Simulation summary

formula & symmetry & system & method & calculated band gap [eV] & experimental value \\
\hline
CdMgGeSe$_4$ & Pnma & start: r²SCAN & GW (G₀W₀@r2SCAN) & 2.37 & - \\
HfSiC$_2$ & R3m & -1.2% isotropic strain within the (0001) plane & hybrid DFT (HSE06) & 2.02 & - \\
ScCaCs$_2$I$_6$ & P6$_3$/mmc & - & r2SCAN+rVV10 & 0.39 & - \\
Ru$_3$NbAl$_2$ & P4/mmm & - & vdW-DF-cx & 0.00 & - \\
MnLi$_2$O$_2$ & P-3m1 & - & hybrid DFT (HSE06) & 4.33 & - \\
orthorhombic FeCaO$_3$ & - & - & hybrid DFT (HSE06) & 0.31 & - \\
Ge3Si3N8 & C2 & +3% biaxial strain in the (001) plane & HSE06@PBE & 3.86 & - \\
Cs$_2$AsF$_5$ & Cmcm & - & GW (G₀W₀@r2SCAN) & 8.43 & - \\
SnPbCs$_2$I$_6$ & Fm-3m & - & hybrid DFT (HSE06) & 1.11 & SnPbCs2I6 (alloy, Pnma): band gap = 1.35 eV (film, optical absorption onset) \\
BaSrHfTiO6 & F-43m & - & DFT (r2SCAN) & 2.93 & - \\
rock salt SrSe & - & -2.4% axial strain along [110] at fixed cross-section & DFT (PBEsol) & 1.91 & unstrained SrSe (NaCl type, Fm-3m): optical gap = 3.73 eV (300 K, absorption edge) \\
PbF$_3$ & R-3 & - & hybrid DFT (HSE06) & 4.86 & - \\
wurtzite-derived WZn$_3$N$_4$ & - & - & TASK & 3.39 & band gap = 4.0 eV (powder, diffuse reflectance) \\
wurtzite ZnO & - & - & RPBE & 0.77 & band gap = 3.3 eV (298 K) \\
NaZr2Se3Br3 & P31m & - & hybrid DFT (HSE06) & 3.04 & - \\
wurtzite LiF & - & - & PBE0@PBE & 10.64 & LiF (Fm-3m): band gap = 13.7 eV (single crystal, direct) \\
ordered Ta$_{0.5}$Nb$_{0.5}$Co$_3$ & P4/mmm & - & PW91 & 0.00 & - \\
ordered InTe$_{0.5}$Se$_{0.25}$S$_{0.25}$ & P3m1 & - & HSEsol & 0.70 & - \\
LaBS$_3$ & Pna2$_1$ & - & r2SCAN+rVV10 & 2.74 & band gap = 3.18 eV \\
monazite-type CaSO$_4$ & - & - & hybrid DFT (HSE06) & 8.21 & - \\
cubic spinel In$_5$CuS$_8$ & - & - & hybrid DFT (HSE06) & 1.15 & In5CuS8 (alloy, Fd-3m): band gap = 1.3 eV (optical absorption) \\
PaO$_2$H & Fm-3m & - & hybrid DFT (HSE06) & 1.67 & - \\
MnSrP & P4/nmm & - & r2SCAN+rVV10 & 0.00 & - \\
Y$_4$K$_9$Sb$_7$ & R3m & - & hybrid DFT (HSE06) & 1.08 & - \\